First-principles data

Within r²SCAN, Na3MoO3F3 (space group #146) is found to have an elastic stiffness C11 of 93.9 GPa, an elastic stiffness C12 of 39.3 GPa, an elastic stiffness C13 of 32.4 GPa, an elastic stiffness C33 of 71.3 GPa, an elastic stiffness C44 of 28.1 GPa and an elastic stiffness C14 of 2.3 GPa.
LaAgCdF6 (space group #102) was studied in r²SCAN, where its E(VB) − E(VB−1) equals 0.00 eV.
Within r²SCAN, Ti6IrCu (space group I4/mmm) is found to have a volume of 15.8 Å3/atom.
Within r²SCAN+rVV10, BaPtBr4 (space group #119) is found to have a Ba 5p electron count per atom (filled states) of 6.0, a mean energy of the filled barium 5p states measured from the valence band edge of -12.11 eV, a Pt 5d electron count per atom (filled states) of 8.8, a mean energy of the filled platinum 5d states measured from the valence band edge of -1.63 eV, a Br 4p electron count per atom (filled states) of 5.5 and a mean energy of the filled bromine 4p states measured from the valence band edge of -2.41 eV.
Cs2PbSi (space group P-42c) was studied in HSE, where its volume equals 46.1 Å3/atom.
Within r²SCAN+rVV10 with HSE06 band edges, rhombohedral GeSb2Te4 (0001)/trigonal MgO2H2 (0001) is found to have an E_v(GeSb2Te4) - E_v(MgO2H2) of 1.26 eV.
α-cristobalite SiO2 (space group #92) was studied in HSE, where its length of lattice vector a equals 5.072 Å, its lattice parameter c equals 7.092 Å, its calculated density equals 2.187 g cm⁻³, its average nearest-neighbour interatomic distance equals 1.609 Å, its minimum distance from Si to its nearest neighbors equals 1.609 Å and its maximum distance from Si to its first-shell neighbors equals 1.609 Å. Experiment gives it a = 4.978, c = 6.948 Å (diffraction) and a density of 2.26 g/cm³ (cristobalite, X-ray density, phase in fly ash sintered at 1200 C, X-ray diffraction).
Pd12Cu6Te (space group #148) was studied in r²SCAN, where its V_zz at the Cu nucleus equals 0.60 ×10²¹ V/m², its Cu-site field-gradient asymmetry parameter equals 0.72, its magnitude of e²qQ/h at the Cu site equals 3.20 MHz, its frequency of the uppermost Cu NQR line equals 1.73 MHz, its V_zz at the Te nucleus equals 5.58 ×10²¹ V/m² and its Te-site field-gradient asymmetry parameter equals 0.00.
CsAuH3 (space group #139) was studied in GGA-PBEsol, where its average high-frequency dielectric constant equals 4.976, its polarization-averaged long-wavelength refractive index equals 2.231 and its signed birefringence (n_ε − n_ω) equals -0.149.
Within r²SCAN, MgRuPtSn (space group #47) is found to have a CIE 1976 lightness of 77, an a* (CIELAB colour) of 1, a CIELAB b* of 5 and a CIE 1976 a,b chroma of 5.
MoFeRhPt (space group #119) was studied in r²SCAN+SOC, where its orbital magnetic moment of platinum with spins along the a axis equals 0.014 Bohr magnetons.
Within DFT-LDA, PbSb2O6 (space group #162) (biaxial ε_∥ = -4.5%, (0001) plane) is found to have a m_h* (harmonic average over directions) of 0.594 m_0, a total energy per atom referenced to zero strain of 53.32 meV/atom and an average of the two in-plane principal stresses (tension taken as positive) of -13.66 GPa.